Calculated properties

When InZnNbTi [Pmmm] is calculated with r²SCAN, the average volume per atom is 17 Å^3/atom.
When Na5Gd4Si4O16F [I-4] is calculated with r²SCAN, the average volume per atom is 12 Å^3/atom.
We ran r²SCAN on BiCd2Ag3O6 [C2/m] (ε_biax = -3% in the (010) plane) and found that its average volume per atom is 15 Å^3/atom.
We ran PBEsol on PbAlPd6 [Amm2] and found that its average volume per atom is 15 Å^3/atom.
When unstrained Ni3Nb (Pmmn) is measured, the volume is 12.44 Å³/atom (diffraction). We ran PBEsol on Ni3Nb [Pmmn] (+1% axial strain in the [010] direction) and found that its average volume per atom is 12 Å^3/atom.
When BiInRb2I6 [R-3] (ε_biax = -2.4% in the (11-20) plane) is calculated with PET-MAD-S 1.6 (machine-learned potential), the average volume per atom is 46 Å^3/atom.
We ran r²SCAN on WSnY4S2 [P2/m] and found that its average volume per atom is 24 Å^3/atom.
We ran HSE06 on Pb3C2Ge [Imm2] and found that its average volume per atom is 22 Å^3/atom.
In experiments on unstrained W18O49 (P2/m), the volume is 13.13 Å³/atom (diffraction). We ran r²SCAN on gamma-tungsten oxide (W18O49) (ε_biax = +1.5% in the (001) plane) and found that its average volume per atom is 13 Å^3/atom.
Experiment gives Ni(IO3)2·2H2O (Pbca) a volume of 12.26 Å³/atom (diffraction). When Ni(IO3)2·2H2O [Pbca] is calculated with r²SCAN+rVV10, the average volume per atom is 12 Å^3/atom.
When BiScBa2N6 [P4/mmm] (superlattice period 2 + 2) is calculated with PBEsol, the average volume per atom is 16 Å^3/atom.
Measurements on Tl (P63/mmc) find a volume of 28.57 Å³/atom (297 K, diffraction). We ran r²SCAN on hcp Tl (spin-restricted) and found that its average volume per atom is 30 Å^3/atom.
We ran r²SCAN+U on V2Mo2O11 [Pmn21] and found that its average volume per atom is 13 Å^3/atom.
When SrBa2B2S6 [C2/m] is calculated with r²SCAN+rVV10, the average volume per atom is 25 Å^3/atom.
When GaSc5S4 [I4/m] is calculated with r²SCAN, the average volume per atom is 18 Å^3/atom.
When VNbO4 [P2/c] is calculated with r²SCAN+U, the average volume per atom is 11 Å^3/atom.
When Li2Ba4ScOsO6F6 [I4/mmm] is calculated with r²SCAN+rVV10, the average volume per atom is 13 Å^3/atom.
When PtFe3 (Pm-3m) is measured, the volume is 14.49 Å³/atom (diffraction). When PtFe3 [Immm] is calculated with r²SCAN, the average volume per atom is 13 Å^3/atom.
When a configurationally random alloy of Ca0.75Sr0.25V4O9 [P4/n] is calculated with r²SCAN+U, the average volume per atom is 13 Å^3/atom.
We ran r²SCAN+U+rVV10 on VSbO5 [C2/c] and found that its average volume per atom is 14 Å^3/atom.
When Mn5Ge [R32] is calculated with HSE06 (remark: not the ground state; doubtful), the average volume per atom is 17 Å^3/atom.
When ZnRu2W [Fm-3m] is calculated with r²SCAN, the average volume per atom is 14 Å^3/atom.
We ran r²SCAN+rVV10 on Cs3SbO4 [Pnma] and found that its average volume per atom is 25 Å^3/atom.
Measurements on SnSb (Fm-3m) find a volume of 28.79 Å³/atom (diffraction). When SnSb [P-3m1] is calculated with r²SCAN+rVV10, the average volume per atom is 33 Å^3/atom.
We ran PBEsol on Au2Cr [I4/mmm] and found that its average volume per atom is 16 Å^3/atom.
When MoNbS2Se2 [C2/m] is calculated with rVV10, the average volume per atom is 21 Å^3/atom.
We ran r²SCAN+rVV10 on Ni3ZrHf [Cmc21] and found that its average volume per atom is 15 Å^3/atom.
When InGe3N5 [P21] is calculated with r²SCAN, the average volume per atom is 13 Å^3/atom.
When NaLiSnF6 [P312] is calculated with r²SCAN, the average volume per atom is 12 Å^3/atom.
We ran r²SCAN on Ir5Ta3Sc2 [Cmcm] and found that its average volume per atom is 17 Å^3/atom.
When Al4Ga2P3Sb3 [P-4m2] (ε_biax = -2.4% in the (001) plane) is calculated with PBEsol, the average volume per atom is 24 Å^3/atom.
We ran r²SCAN+rVV10 on ScCe2Tl3S6 [C2/m] and found that its average volume per atom is 26 Å^3/atom.